According to r²SCAN, the (110) face of triclinic Ge₂O₃F₂ in P1̄, No. 2 (top layer O, then F (out of GeF), a half-occupied layer of F, Ge (out of GeF), Ge, O and O, from the bulk band edges) has a conduction band minimum below the vacuum level of 5.99 eV. At the r²SCAN level, BaLaIn in P4/nmm shows a Drude plasma energy ħΩ_p of 2.10 eV, a root mean square (RMS) electron velocity on the Fermi surface of 3.75 ×10⁵ m/s, a λ × ρ0 of 45.5 ×10⁻¹⁶ Ω m², a minimum plasma frequency of 1.11 eV, a max. plasma freq. of 2.45 eV and a resistivity scaling figure of merit ρλ for the best axis of 33.8 ×10⁻¹⁶ Ω m². According to HSE06, tetragonal Mo₂W in P4/mmm, No. 123 (cell parameters taken from TaMo₂) has a calculated band gap of 0.00 eV. According to r2SCAN+rVV10, glassy Ge₀.₂₉As₀.₂₂Te₀.₄₉ (remark: a learned potential made the glass; this method failed its lab check; its conductivities tend to be low) has a κAF(600 K) of 0.143 W/m-K. According to r²SCAN, trigonal IrHfYO₆ in P3̄1c, No. 163 has an ab-plane effective electron mass of 3.6 mₑ. According to PBEsol, the (311) surface of L12 CrPt3 in Pm-3m (7.0 Å film) has a specific surface energy of 2.50 J m-2. At the the study of a defect (r2SCAN+rVV10, along one configuration coordinate) level, vanadium substituting for Ga in monoclinic GaAgTeS in Cc, No. 9 shows a defect emission linewidth (FWHM) at room temperature of 0.19 eV. According to r²SCAN, monoclinic Ca₃N₂ in C2/m, No. 12 (T = 300 K) has a lattice thermal conductivity (κl) along [100] of 3.0 W/m-K, a lattice thermal conductivity κl in the b direction of 3.5 W/m-K and a κph ∥ c of 2.4 W/m-K. According to r²SCAN, LiCdP in P63mc has a volume per atom of 18.9 Å3/atom. According to r2SCAN+U, MnHfF6 in Fm-3m has an effective mass of electrons of 0.64 mₑ. According to r²SCAN, orthorhombic ZnCa₂SrO₄ in Cmcm, No. 63 has a volume per atom of 14.1 Å3/atom. According to r2SCAN+rVV10 with HSE06 band edges, a tetragonal TlInSe₂(211)/monoclinic Ga₂O₃(100) heterostructure has a VBO (TlInSe₂ relative to Ga₂O₃) of 3.25 eV. At the PBEsol level, Sb substituting for Te in Rb2TeCl6 in I4/m (1 in 4) shows a total spin magnetic moment of the cell of 1 μ_B and a largest local magnetic moment (spin contribution) of 0.208 μ_B. At the r²SCAN level, fluorite-type LaH₂ in Fm3̄m, No. 225 shows a phonon-limited resistivity at room temperature along the most conductive direction (r2SCAN) of 21.14 μΩ·cm, a r2SCAN electrical resistivity anisotropy ratio (max/min) of 1.00, an electrical resistivity due to phonon scattering at 77 K, calculated with Ziman's formula and the r2SCAN functional of 3.68 μΩ·cm, a r2SCAN phonon-limited TCR at room temperature of 0.390 % per K, a r2SCAN Drude scattering time τ at room temperature of 14.7 fs and a plasma energy ħω_p (r2SCAN) of 3.97 eV. Experimentally, LaH2 (Fm-3m) has a plasma energy of 3.88 eV (film, ellipsometry). According to r²SCAN, orthorhombic Sr₃O₂F in Cmcm, No. 63 has a resistivity × MFP, worst axis of 188 ×10⁻¹⁶ Ω m². According to r²SCAN, orthorhombic InMgCsF₆ in Imma, No. 74 has a ⟨q_Bader⟩(Cs) of 0.95 e, a ⟨q_Bader⟩(Mg) of 1.80 e, a ⟨q_Bader⟩(In) of 2.20 e and a ⟨q_Bader⟩(F) of -0.82 e.